Computed values

tetragonal Ba2Mn3As2O2 (I4/mmm, #139) by r²SCAN → pressure coefficient of the highest-frequency mode 7.7 cm-1/GPa, Grüneisen constant of the highest-frequency vibration 1.22, bulk modulus 63 GPa
triclinic Cr6CN3 (P1, #1) by r²SCAN → shear elastic modulus 123 GPa, elastic modulus 294 GPa, Poisson's ratio σ 0.19, ρ_calc 6.22 g/cm^3, bulk modulus 157 GPa, universal anisotropy index A^U 0.29
hexagonal delafossite ScCuO2, under uniaxial strain of +0.75% in the [0001] direction by HSE06 → calculated minimum direct band gap 3.796 eV, energy relative to the unstrained structure 0.666 meV atom⁻¹, applied uniaxial stress (σ > 0 for tension) 2.387 GPa; vs observed: unstrained ScCuO2 (3-layer polytype, R-3m): optical gap 3.88 eV (powder, UV-vis absorption spectra)
monoclinic K3TlIn2Cl6 (C2/m, #12) by r²SCAN+rVV10 → calculated smallest valence-to-conduction band separation at the same k-point 3.36 eV, calculated band gap including spin-orbit coupling 3.24 eV
cubic Ba2HfIrO6 (Fm-3m, #225) by HSE06 → calculated single-spin-channel band gap 4.07 eV
C17H14ClCuN5O2 (P-1) by r²SCAN+rVV10 → valence band edge splitting ΔE_v between spin channels 0.08 eV, energy of the other spin channel's band edge above the conduction band minimum 0.78 eV
tetragonal Ti4Ru5Ga (P4/mmm, #123) by GGA-PBEsol (remark: without LO-TO splitting) → highest-frequency Γ mode without LO–TO splitting 376 cm^-1
tetragonal K2TaO3F (I4mm, #107) by r²SCAN → E_hull 4 meV atom⁻¹, cohesive energy per atom 5.65 eV atom⁻¹, ρ_calc 5.07 g/cm^3, formation energy per atom including spin-orbit coupling -2.922 eV atom⁻¹